Calculated properties

formula & symmetry & case & theory & V/N [A^3/atom] & experimental value \\
\hline
ordered Cs0.75Li0.25Pb & No. 63 & - & r²SCAN & 47.5 & - \\
LaBe13 & Fm-3c & - & r2SCAN+rVV10 & 10.0 & - \\
antiperovskite InTi3C & No. 221 & - & PET-OMAD-S (machine-learned potential) & 14.8 & - \\
AuSiAs & R3m & - & r2SCAN+D4 & 22.3 & - \\
Fe3LiO5 & No. 4 & - & r2SCAN+U & 13.6 & - \\
α-Li2O & - & under 10 GPa & LDA & 6.9 & Li2O (Fm-3m) at ambient pressure: volume 8.18 Å³/atom (diffraction) \\
ZnPbCdMgTe4 & No. 8 & superlattice with 2/2 periodicity & GGA-PBE & 35.4 & - \\
Th2ZnBaN4 & No. 166 & - & r2SCAN+rVV10 & 20.4 & - \\
rock-salt PbTe & Fm-3m & - & GGA-PBE & 35.9 & volume 33.73 Å³/atom (diffraction) \\
Cs3SbO3 & No. 173 & - & r2SCAN+rVV10 & 28.1 & Cs3SbO3 (P213): volume 27.24 Å³/atom (293 K, diffraction) \\
Hf4CN3 & No. 12 & - & vdW-DF-cx & 11.8 & - \\
Cs2SiF6 & No. 225 & - & r²SCAN & 19.5 & volume 19.52 Å³/atom (diffraction) \\